Task: estimate the DFT (r2SCAN) result for the (001) surface of AlPd<sub>5</sub>Ge in P4/mmm, No. 123 (terminated by 2 Pd over PdAl).
Answer: WF 4.88 eV

Q: What does DFT (r2SCAN) give for the (100) surface of spinel Ni<sub>3</sub>O<sub>4</sub> (terminated by Ni<sub>2</sub>O<sub>4</sub> over Ni)?
A: The WF is 5.86 eV.

Task: estimate the DFT (r2SCAN) result for the (100) surface of CuPd<sub>3</sub>Sc<sub>4</sub> in P4/mmm, No. 123 (terminated by half a layer of Sc over Pd<sub>3</sub>Cu).
Answer: WF 3.17 eV

Q: What does DFT (PBEsol) give for the (11-20) surface of HfScN<sub>2</sub> in R-3m, No. 166 (film thickness 7.9 Å)?
A: The WF is 2.59 eV.

Task: estimate the DFT (r2SCAN) result for the (0001) surface of RhCrAs in P-62m, No. 189 (terminated by Rh<sub>3</sub>As<sub>2</sub> over Cr<sub>3</sub>As).
Answer: WF 5.02 eV

Q: What does DFT (r2SCAN) give for the (150) surface of NiLaSi<sub>2</sub> in Cmcm, No. 63 (spin-unpolarized)?
A: The WF is 3.71 eV.

Task: estimate the DFT (r2SCAN) result for the (011) surface of MnP-type iridium monosilicide.
Answer: WF 4.82 eV
As measured, IrSi (Pnma) has a work function of 5.08 eV (photoemission in UHV).

Q: What does hybrid DFT (HSE06) give for the (100) surface of RhIrBaB<sub>2</sub> in I-4m2, No. 119 (film thickness 3.9 Å)?
A: The WF is 4.32 eV.

Task: estimate the DFT (r2SCAN) result for the (110) surface of NiIr<sub>2</sub>Ge<sub>4</sub> in C2/m, No. 12 (film thickness 10.1 Å).
Answer: WF 4.80 eV

Q: What does DFT (r2SCAN) give for the (10-10) surface of NiAs-type titanium(II) sulfide?
A: The WF is 3.94 eV.

Q: What does DFT (r2SCAN) give for the (110) surface of AlTi4N5 in I4/mmm?
A: The WF is 2.75 eV.

Q: What does DFT (r2SCAN) give for the (001) surface of CeMn2Si2 in I4/mmm (ending in Si over 2 Mn)?
A: The WF is 4.99 eV.

Task: estimate the DFT (r2SCAN) result for the (0001) surface of Ga<sub>2</sub>Ni<sub>2</sub>ScLa in P-3m1, No. 164 (terminated by NiGa over Sc).
Answer: WF 4.81 eV

Task: estimate the DFT (r2SCAN) result for the (0001) surface of Sc<sub>5</sub>Te<sub>3</sub> in P6<sub>3</sub>/mcm, No. 193 (terminated by half a layer of Sc over Sc<sub>3</sub>Te<sub>3</sub>).
Answer: WF 2.84 eV

Task: estimate the DFT (r2SCAN) result for the (110) surface of AlRh<sub>2</sub>Li in Fm-3m, No. 225.
Answer: WF 4.41 eV

Task: estimate the DFT (r2SCAN) result for the (311) surface of CmPt<sub>2</sub> in Fd-3m, No. 227 (terminated by half a layer of Pt over Cm).
Answer: WF 3.82 eV